With r²SCAN+D3(BJ)-ATM, we obtain for ilmenite LiNbO₃ an average volume per atom of 11 Å³/atom. In the lab, it shows a volume of 11.26 Å³/atom (diffraction). Calculations on Rb₆MgS₄ (P6₃mc) with r²SCAN+rVV10 yield an average on-site force constant of Rb of 34 N/m, an average on-site force constant of Mg of 101 N/m and an average on-site force constant of S of 65 N/m. With DFT-HSE06, we obtain for Ca₆ZrSe₈ (Fm-3m) ((001) plane strained biaxially by -1.5%) a lowest zone-center optical phonon frequency (negative if imaginary) of 74.23 cm-1. With DFT-r2SCAN, we obtain for Pt3Cd2Ga (R-3m) a hyperbolic bandwidth of 0.00 eV and an avg. Im ε_inter for λ from 800 to 2500 nm of 31.